When LiPd2Ge (Fm-3m) is measured, the Debye temperature is 244 K (from the heat capacity's T³ term, on a polycrystal). At the r2SCAN+D3 level, Heusler LiPd2Ge (Fm-3m) shows a longitudinal sound velocity of 4.62 km s⁻¹, a transverse sound velocity of 2.01 km s⁻¹ and a Debye temperature of 268 K.
Measurements on NbO2 (I41/a) find a longitudinal speed of sound of 7.832 km/s (tetragonal, 296 K, Hill average from single-crystal constants, ultrasonic pulse), a transverse speed of sound of 4.041 km/s (tetragonal, 296 K, Hill average from single-crystal constants, ultrasonic pulse) and a Debye temperature of 596 K (low-temperature phase (distorted rutile), from elastic constants). According to DFT-PBEsol, alpha-NbO2 (I41/a) has a longitudinal sound velocity of 7.53 km s⁻¹, a transverse sound velocity of 3.74 km s⁻¹ and a Debye temperature of 548 K.